{"compound": "SnInS₂Br", "space_group": "P2₁/m", "method": "r2SCAN+rVV10", "hull distance [meV per atom]": 48, "E_coh per atom [eV per atom]": 3.44, "density [g/cm3]": 4.53, "formation energy with SOC [eV per atom]": -0.687}
{"compound": "MoO₃", "space_group": "Pc", "method": "r²SCAN", "hull distance [meV per atom]": 15, "E_coh per atom [eV per atom]": 5.59, "density [g/cm3]": 4.40, "measured": "MoO3 (rhombic, Pnma): cohesive energy 5.5367 eV per atom (0 K), density 4.7 g/cm³"}
{"compound": "scheelite WSrO₄", "space_group": "I4₁/a", "method": "r²SCAN", "hull distance [meV per atom]": 0.0, "E_coh per atom [eV per atom]": 6.41, "density [g/cm3]": 6.33, "formation energy with SOC [eV per atom]": -2.881, "measured": "density 6.35 g/cm³ (scheelite, calculated from X-ray cell), formation enthalpy -1639 kJ/mol (298 K, Barin's thermochemical tables)"}
{"compound": "CoTlCsBr₄", "space_group": "P2₁/m", "method": "r2SCAN+U+rVV10", "hull distance [meV per atom]": 5, "density [g/cm3]": 5.01, "formation energy with SOC [eV per atom]": -1.152}
{"compound": "Al₂Bi₂Ag₂S₃Cl₈", "space_group": "P6̄2c", "method": "r2SCAN+rVV10", "hull distance [meV per atom]": 6, "E_coh per atom [eV per atom]": 3.46, "density [g/cm3]": 3.91, "formation energy with SOC [eV per atom]": -1.155}
{"compound": "PuFeLiO₆", "space_group": "P4₂nm", "method": "r2SCAN+U", "hull distance [meV per atom]": 184, "density [g/cm3]": 6.50}
{"compound": "Fe₂SbI₈", "space_group": "Cm", "method": "r2SCAN+U+rVV10", "hull distance [meV per atom]": 82, "density [g/cm3]": 4.72, "formation energy with SOC [eV per atom]": -0.274}
{"compound": "Ag2SnTe2", "space_group": "Pm", "method": "r2SCAN+rVV10", "hull distance [meV per atom]": 91, "E_coh per atom [eV per atom]": 3.04, "density [g/cm3]": 7.05, "formation energy with SOC [eV per atom]": -0.066}
{"compound": "SiBPN₄", "space_group": "R3", "method": "r²SCAN", "hull distance [meV per atom]": 26, "E_coh per atom [eV per atom]": 5.73, "density [g/cm3]": 2.55}
{"compound": "Fr₂RbCmF₆", "space_group": "Fm3̄m", "method": "r²SCAN", "hull distance [meV per atom]": 13, "density [g/cm3]": 6.15, "net magnetic moment [μB per formula unit]": 7, "formation energy with SOC [eV per atom]": -3.397}
{"compound": "Fe₂CaSr₄O₆S₂", "space_group": "P4̄m2", "method": "r²SCAN", "hull distance [meV per atom]": 61, "E_coh per atom [eV per atom]": 5.23, "density [g/cm3]": 4.33}
{"compound": "Pb₂NaKAs₂", "space_group": "P3m1", "method": "r2SCAN+rVV10", "hull distance [meV per atom]": 2, "E_coh per atom [eV per atom]": 2.81, "density [g/cm3]": 5.75, "formation energy with SOC [eV per atom]": -0.394}